Simulation summary

Within PBE+D3(BJ), an As-on-Se substitution (site 2 of 2) in trigonal In₄SSe₂Te (P3m1, no. 156) (1-in-8 replacement) is found to have an a of 4.089 Å, a c-axis lattice parameter of 16.66 Å, a mean distance between the dopant and its 3 nearest neighbours of 2.611 Å and a change in cell volume per atom of -0.486 %.
cubic CoRhZn₂ (Fm-3m, no. 225) was studied in PBEsol, where its net magnetization equals 0.00 μ_B/atom.
cubic Fe₄RuZr (F-43m, no. 216) was studied in r²SCAN, where its D_calc equals 8.33 g/cc, its signed distance to the hull of all other phases (positive above) equals 108 meV per atom, its cohesive energy of the solid equals 5.24 eV/atom and its N(E_F) equals 0.52 per eV per atom.
tetragonal AuNOTh₂ (I-4m2, no. 119) was studied in r²SCAN, where its D_calc equals 11.37 g/cc, its signed distance to the hull of all other phases (positive above) equals 42 meV per atom, its cohesive energy of the solid equals 6.74 eV/atom and its N(E_F) equals 0.59 per eV per atom.
Within PBEsol, orthorhombic CaGa (Cmcm, no. 63) (remark: doubtful) is found to have a c-axis lattice parameter of 4.379 Å and an average distance from the Ga site to its 2 nearest neighbors of 2.681 Å. Experimentally, CaGa (Cmcm) has a = 4.193, b = 11.447, c = 4.385 Å (diffraction, on the paper's own axes).
Within HSE06, Ir3Te2I5 (P-1) is found to have a computed minimum direct energy gap of 1.63 eV.
Within r²SCAN, cubic Ir₂LiSi (Fm-3m, no. 225) is found to have a D_calc of 14.51 g/cc, a signed distance to the hull of all other phases (positive above) of -181 meV per atom, a cohesive energy of the solid of 5.86 eV/atom and a N(E_F) of 0.20 per eV per atom.
Within PBEsol, cubic AuCa (Pm-3m, no. 221) is found to have a heat of formation of -0.75 eV/atom.